Laboratory data

compound	cell volume V (lab-measured)
K2TiF6 (cubic, Fm-3m, Z = 4, high-temperature phase, forms at 300-350 C)	575.9 Å³, or 16.00 Å³ per atom
GaAu2 (Cmc21, 24 atoms per cell, diffraction)	403.5 Å³, or 16.81 Å³ per atom
TbNi2B2 (C2/c, 20 atoms per cell, diffraction)	242.4 Å³, or 12.12 Å³ per atom
HgTh2 (CuAl2 type, I4/mcm, 12 atoms per cell)	349.6 Å³, or 29.13 Å³ per atom
ScB12 (Fm-3m, Z = 4, diffraction)	405.6 Å³, or 7.80 Å³ per atom
TbGe2Rh2 (I4/mmm, Z = 2, diffraction)	174.3 Å³, or 17.43 Å³ per atom
Lu (hcp, P63/mmc, 2 atoms per cell, X-ray diffraction)	59.28 Å³, or 29.64 Å³ per atom
Bi2SeO2 (I4/mmm, Z = 2, diffraction)	184.9 Å³, or 18.49 Å³ per atom
Al2O3 (R-3c, hexagonal axes, Z = 6, 298 K, diffraction)	254.7 Å³, or 8.49 Å³ per atom
NbAl3 (TiAl3 type (D0_22), I4/mmm, 16 atoms per cell, face-centred F4/mmm cell)	253 Å³, or 15.81 Å³ per atom
HoNiC2 (Amm2, 8 atoms per cell, polycrystal, 295 K, powder XRD)	96.12 Å³, or 12.01 Å³ per atom
FeSn (CoSn type (B35), P6/mmm, 6 atoms per cell, X-ray diffraction)	108.2 Å³, or 18.04 Å³ per atom
Cs2NaTmBr6 (elpasolite (cubic K2NaAlF6 type), Fm-3m, 40 atoms per cell, powder X-ray diffraction)	1425 Å³, or 35.62 Å³ per atom
ZnNi(CN)4 (P42/mcm, Z = 2, single crystal, 300 K, single-crystal X-ray diffraction)	359.7 Å³, or 17.99 Å³ per atom
SrPt2 (Cu2Mg type (C15), Fd-3m, Z = 8, X-ray diffraction)	464 Å³, or 19.34 Å³ per atom
Sr2TmTaO6 (P21/c, Z = 2, diffraction)	278 Å³, or 13.90 Å³ per atom
YB6 (cubic, CsCl type, Pm-3m, 7 atoms per cell)	69.58 Å³, or 9.94 Å³ per atom
PdSe2 (orthorhombic puckered pentagonal layered, Pbca, Z = 4, single crystal, 300 K, Pbca setting, single-crystal X-ray diffraction)	263.6 Å³, or 21.97 Å³ per atom
Al(VS2)4 (F-43m, Z = 4, single crystal, single-crystal X-ray diffraction)	909.4 Å³, or 17.49 Å³ per atom
Li2ZnSn (Fm-3m, Z = 4, diffraction)	294.1 Å³, or 18.38 Å³ per atom
MoSi2 (C11b, I4/mmm, 6 atoms per cell)	80.49 Å³, or 13.41 Å³ per atom
H5C2SN (P21/c, Z = 8, 100 K, diffraction)	756.9 Å³, or 10.51 Å³ per atom
CsFe2Se3 (Cmcm, 24 atoms per cell, single crystal, single-crystal diffraction)	659.9 Å³, or 27.49 Å³ per atom
TbNi2B2C (I4/mmm, 12 atoms per cell, 300 K)	131.9 Å³, or 10.99 Å³ per atom
Zr (hcp, P63/mmc, 2 atoms per cell)	46.42 Å³, or 23.21 Å³ per atom
InP (F-43m, Z = 4, diffraction)	203.3 Å³, or 25.41 Å³ per atom
P (Cmce, 8 atoms per cell, 293 K, diffraction)	152.3 Å³, or 19.03 Å³ per atom
NbPd3 (I4/mmm, Z = 2, diffraction)	119.2 Å³, or 14.90 Å³ per atom
GdB4 (UB4 type, P4/mbm, 20 atoms per cell)	206.6 Å³, or 10.33 Å³ per atom
Li2Te (antifluorite, Fm-3m, Z = 4)	275.1 Å³, or 22.93 Å³ per atom
NdCoAsO (tetragonal ZrCuSiAs type, P4/nmm, 8 atoms per cell, 300 K, powder neutron diffraction)	132.3 Å³, or 16.54 Å³ per atom
KBC4NF9 (Pnma, 64 atoms per cell, diffraction)	939.6 Å³, or 14.68 Å³ per atom